Ca$_2$RhP (space group R3m, rhombohedral) | r2SCAN+rVV10 | energy above the convex hull: 124 meV per atom | atomization energy per atom: 4.32 eV per atom | density of states at the Fermi level: 0.61 per eV per atom | Sommerfeld constant without mass enhancement: 5.72 mJ/(mol K²) | volumetric mass density: 3.36 g/cm^3
VIr$_2$Zn (space group P4/mmm, tetragonal) | PBEsol+DMFT | Sommerfeld coefficient γ: 9.544 mJ/(mol K²)
Sr$_7$Bi$_3$O$_2$ (space group I4/mmm, tetragonal) | r2SCAN+rVV10 | constant-volume heat capacity at 50 K: 145 J/(mol K) | constant-volume heat capacity at 100 K: 226 J/(mol K) | constant-volume heat capacity at 200 K: 274 J/(mol K) | constant-volume heat capacity at 298 K: 287 J/(mol K) | constant-volume heat capacity at 600 K: 296 J/(mol K) | constant-volume heat capacity at 1000 K: 298 J/(mol K)
CaLaNi$_4$In$_2$ (space group Pmm2, orthorhombic) | DFT-r2SCAN | energy above the convex hull: 33 meV per atom | atomization energy per atom: 4.03 eV per atom | density of states at the Fermi level: 0.71 per eV per atom | Sommerfeld constant without mass enhancement: 13.44 mJ/(mol K²) | volumetric mass density: 7.16 g/cm^3
K$_2$SrZn$_3$F$_{12}$ (space group R-3m, rhombohedral) | DFT-r2SCAN | energy above the convex hull: 35 meV per atom | atomization energy per atom: 3.72 eV per atom | density of states at the Fermi level: 0.22 per eV per atom | Sommerfeld constant without mass enhancement: 9.2 mJ/(mol K²) | volumetric mass density: 3.76 g/cm^3
NiCu$_2$Sn$_4$ (space group C2/m, monoclinic) | PBEsol+DMFT | Sommerfeld coefficient γ: 6.251 mJ/(mol K²)
MgSO4 (space group Cmcm) | DFT-PBEsol | min. optical phonon freq. at Γ (imag. as negative): 147.9 cm-1 | mean linear thermal expansivity at 300 K: 12.87 ppm/K | Grüneisen parameter at 300 K: 1.087 | isobaric heat capacity at 300 K: 97.56 J/(mol K) | entropy at 298.15 K: 90.06 J/(mol K); vs lab value: linear thermal expansion coefficient = 12.5 10⁻⁶/K (300 K, neutron powder diffraction); MgSO4 (orthorhombic): standard entropy = 91.6 J/(mol K) (298 K); MgSO4 (phase not stated): heat capacity = 23.01 cal/(mol K) (298.15 K)
V$_5$Mn$_6$Si (space group Cmmm, orthorhombic) | PBEsol+DMFT | Sommerfeld coefficient γ: 40.85 mJ/(mol K²)
CsMgMn$_2$I$_8$ (space group R-3, rhombohedral) | r2SCAN+U+rVV10 | energy above the convex hull: 97 meV per atom | density of states at the Fermi level: 0.61 per eV per atom | Sommerfeld constant without mass enhancement: 17.4 mJ/(mol K²) | volumetric mass density: 4.56 g/cm^3 | spin-orbit-corrected formation energy per atom: -0.943 eV per atom
Mg$_2$SbS (space group R-3m, rhombohedral) | DFT-r2SCAN | energy above the convex hull: 115 meV per atom | atomization energy per atom: 3.17 eV per atom | density of states at the Fermi level: 0.24 per eV per atom | Sommerfeld constant without mass enhancement: 2.20 mJ/(mol K²) | volumetric mass density: 3.96 g/cm^3 | spin-orbit-corrected formation energy per atom: -0.940 eV per atom
hexagonal iron monogermanide (FeGe) | PBEsol+DMFT | Sommerfeld coefficient γ: 39.44 mJ/(mol K²); vs lab value: FeGe (P213): Sommerfeld coefficient = 10.6 mJ/(mol K²) (at low temperatures, from the heat capacity, on single crystals)
monostrontium ruthenate (SrRuO3) (space group P6$_3$/mmc, hexagonal) | PBEsol+DMFT | Sommerfeld coefficient γ: 22.980 mJ/(mol K²); vs lab value: SrRuO3 (Pnma): Sommerfeld coefficient = 30 mJ/(mol K²) (from 1 to 7 K, by relaxation calorimetry, on a polycrystal)
Ca$_7$Zr$_2$Mg amorphous alloy | DFT-r2SCAN (remark: a learned potential made the glass; the alloy has partly unmixed) | density of states at the Fermi level: 1.1 per eV per atom | bare linear-in-T coefficient of the electronic specific heat: 3.2 ×10⁻⁴ k_B/K per atom
VSn$_3$Se$_8$ (space group P-3m1, trigonal), -2.25% biaxial strain in the (0001) plane, other dimensions held | PBEsol+DMFT | Sommerfeld coefficient γ: 39.92 mJ/(mol K²)
TiOsGa$_2$ (space group F-43m, cubic) | PBEsol+DMFT | Sommerfeld coefficient γ: 1.928 mJ/(mol K²)
SrGeSe$_2$ (space group C2/c, monoclinic) | r2SCAN+rVV10 | constant-volume heat capacity at 50 K: 46.0 J/(mol K) | constant-volume heat capacity at 100 K: 77.2 J/(mol K) | constant-volume heat capacity at 200 K: 93.2 J/(mol K) | constant-volume heat capacity at 298 K: 96.8 J/(mol K) | constant-volume heat capacity at 600 K: 98.8 J/(mol K) | constant-volume heat capacity at 1000 K: 99.6 J/(mol K)
Dy$_4$Zn$_5$Ge$_6$ (space group Cmc2$_1$, orthorhombic) | DFT-r2SCAN | energy above the convex hull: 0.0 meV per atom | density of states at the Fermi level: 0.08 per eV per atom | Sommerfeld constant without mass enhancement: 2.7 mJ/(mol K²) | volumetric mass density: 7.94 g/cm^3
CrB-type strontium monogermanide (SrGe) | DFT-r2SCAN | constant-volume heat capacity at 50 K: 21.6 J/(mol K) | constant-volume heat capacity at 100 K: 39.0 J/(mol K) | constant-volume heat capacity at 200 K: 46.8 J/(mol K) | constant-volume heat capacity at 298 K: 48.4 J/(mol K) | constant-volume heat capacity at 600 K: 49.6 J/(mol K) | constant-volume heat capacity at 1000 K: 49.8 J/(mol K)
Ti$_2$GeSi (space group P2$_1$/m, monoclinic) | DFT-r2SCAN | vibrational entropy S$_{vib}$ at T = 50 K: 3.6 J/(mol K) | vibrational entropy S$_{vib}$ at T = 100 K: 20.4 J/(mol K) | vibrational entropy S$_{vib}$ at T = 200 K: 61.2 J/(mol K) | vibrational entropy S$_{vib}$ at T = 298 K: 94.0 J/(mol K) | vibrational entropy S$_{vib}$ at T = 600 K: 158.8 J/(mol K) | vibrational entropy S$_{vib}$ at T = 1000 K: 208.8 J/(mol K)
La3Ga5SiO14 (space group P3) | a learned potential, harmonic, at constant volume, without any electrons' part, on a structure that the potential relaxed and DFT didn't | MLIP harmonic C$_V$(298 K): 428 J/(mol K); vs lab value: La3Ga5SiO14 (P321): heat capacity = 457.9 J/(mol K) (single crystal, 300 K)
Ni$_3$Au$_2$In$_2$ (space group R-3m, rhombohedral) | PBEsol+DMFT | Sommerfeld coefficient γ: 12.061 mJ/(mol K²)
Hf$_4$Zr$_2$In$_3$N$_3$ (space group C2/c, monoclinic) | DFT-r2SCAN | energy above the convex hull: 0.0 meV per atom | atomization energy per atom: 6.03 eV per atom | density of states at the Fermi level: 0.36 per eV per atom | Sommerfeld constant without mass enhancement: 10.2 mJ/(mol K²) | volumetric mass density: 10.45 g/cm^3 | spin-orbit-corrected formation energy per atom: -1.169 eV per atom
BaMgIn (space group Imm2, orthorhombic) | DFT-r2SCAN | energy above the convex hull: 33 meV per atom | atomization energy per atom: 2.45 eV per atom | density of states at the Fermi level: 0.54 per eV per atom | Sommerfeld constant without mass enhancement: 3.81 mJ/(mol K²) | volumetric mass density: 4.52 g/cm^3
a-Si$_{28.5}$K$_{5.2}$Mg$_{3.3}$O$_{63}$ | r2SCAN+rVV10 (remark: a learned potential made the glass; the cells have voids) | phonon entropy at 300 K: 1.91 k_B per atom | zero point energy E$_{ZP}$: 97.1 meV per atom